| formula | symmetry | case | method | remark | result | experiment |
|---|---|---|---|---|---|---|
| orthorhombic InGa2Al2P5 | Imm2 | biaxially strained by -3.6% in the (010) plane, cell otherwise fixed | LDA | - | directionally averaged hole effective mass (harmonic mean) 0.275 mₑ; average in-plane stress (tensile positive) -8.533 GPa | - |
| Cd2ZnS3 | I-4m2 | +3% biaxial strain in the (001) plane, other dimensions held | PBE | - | calculated Eg 1.1 eV | - |
| cubic NaAg2AlF6 | Fm-3m | - | r²SCAN | - | density ρ 5.12 g cm⁻³; cohesive energy per atom 4.19 eV per atom | - |
| Mo2SSe3 | - | two-dimensional crystal, uniaxial ε = +2% along the shortest lattice translation | GFN1-xTB (tight binding) | - | E(ε) − E(0) 2.870 meV/atom; uniaxial stress (tension positive) 1.392 N/m | - |
| orthorhombic Zr2PdN | Cmcm | - | r2SCAN, from the Fermi surface | - | mean plasma frequency 3.96 eV | - |
| trigonal AgCuAl3 | P3m1 | - | PW91 | - | D(E) averaged from about 0.2 eV below to about 0.2 eV above EF 0.343 states/eV per atom | - |
| trigonal PdCuSnSb | P3m1 | - | WC | - | D(E) averaged from about 0.2 eV below to about 0.2 eV above EF 0.365 states/eV per atom; mean carrier speed at the Fermi energy 9.114 10⁵ m/s | - |
| hexagonal Zr2InN | P6_3/mmc | - | r²SCAN | - | lowest principal value of ρe-ph at 300 K from the r2SCAN functional 30.50 μΩ cm; maximum-to-minimum directional resistivity ratio from the r²SCAN functional 1.1; phonon contribution to the resistivity at 77 K (Ziman formula, r2SCAN meta-GGA) 4.01 μΩ cm; temperature coefficient of the phonon-limited resistivity at 300 K in r2SCAN 0.39 % per K; τ_Drude (300 K, r2SCAN) 11.1 fs; r2SCAN plasma frequency 3.74 eV | - |
| monoclinic LiVN2 | Cc | - | r²SCAN | - | density ρ 3.98 g cm⁻³; cohesive energy per atom 4.94 eV per atom | - |
| Nowotny–Juza LiZnP | - | -2.25% uniaxial strain parallel to [111] | PBEsol | without LO-TO splitting | ω_max(Γ) 401 cm^-1 | unstrained LiZnP (F-43m): highest zone-centre phonon = 363 cm⁻¹ (Raman scattering) |
| cubic Al3Pt | Pm-3n | - | PET-OMAD-S (machine-learned potential) | - | Voigt–Reuss–Hill shear modulus 54.38 GPa; Young's modulus E in the Hill approximation 142.5 GPa; C11 196.8 GPa; C12 89.51 GPa; C44 54.88 GPa; Poisson's ratio (Hill) 0.310 | - |
| orthorhombic NaHSe | Pmn2_1 | - | r²SCAN | - | density ρ 2.93 g cm⁻³; E_compound − E_competing phases 10 meV/atom; cohesive energy per atom 2.68 eV per atom | - |
| CdTe | - | - | GW (G0W0 from PBEsol) | - | calculated Eg 1.4 eV | band gap = 1.45 eV (cubic) |
| B2 CoAl | - | - | r²SCAN | - | mean atomic volume 11 Å³/atom | - |
| orthorhombic ScSCl | Pmmn | - | r2SCAN+rVV10 | - | me* 1.59 mₑ | - |
| InSe | - | two-dimensional crystal, untwisted bilayer, Se facing a hollow of the other layer | PBE+D3(BJ) | - | interlayer binding energy Eb of the two sheets 0.295 J m-2 | - |